1. minrecordite CaZn(CO3)2, missing Ca atom: r2SCAN with HSE06 band edges emission FWHM at 300 K for electron capture in charge state -1 0.88 eV
2. InAsS3 (Cmc21, no. 36): r²SCAN (remark: signs depend on the cell's orientation) NLO coefficient d31 41.4 pm/V, NLO coefficient d33 -25.5 pm/V, NLO coefficient d32 -2.54 pm/V
3. Y5ScMg6 (Cmmm, no. 65): r²SCAN shortest Sc–Mg distance 3.20 Å, shortest Y–Mg distance 3.23 Å
4. Ruddlesden-Popper Sr2TiO4 (I4/mmm, no. 139), applied [110]–[001] shear of +1.2%: r²SCAN (remark: without LO-TO splitting) highest phonon wavenumber at q = 0 (without LO–TO splitting) 564 cm⁻¹; vs observed: unstrained Sr2TiO4 (I4/mmm): highest zone-centre phonon = 578 cm⁻¹ (powder, Raman)
5. ZnNiF4 (Cmmm, no. 65): r2SCAN+U centroid of the Zn-projected phonon DOS 193 cm⁻¹, centroid of the Ni-projected phonon DOS 235 cm⁻¹, centroid of the F-projected phonon DOS 304 cm⁻¹
6. ZnSnP2 (P-4m2, no. 115), CB electrons: HSE06 + spin-orbit coupling (S²σ/τ)_max at T = 300 K subject to abs(S) ≥ 100 μV/K 4.8 ×10¹⁰ W/(m K² s), (S²σ/τ)_max at T = 600 K subject to abs(S) ≥ 100 μV/K 15 ×10¹⁰ W/(m K² s), (S²σ/τ)_max at T = 900 K subject to abs(S) ≥ 100 μV/K 39 ×10¹⁰ W/(m K² s)
7. Ag2HgSiS4 (I-42m), Li on Hg's site: HSE06 (0/1-) level relative to the valence band maximum 0.09 eV, (0/1-) level's depth below the conduction band minimum 1.44 eV
8. Mo2N(101)/ScAlN2(100) [wurtzite (11-20)] interface: r2SCAN+rVV10 shortest nearest-neighbor distance across the interface 1.95 Å, interface dipole potential step ΔV -0.62 eV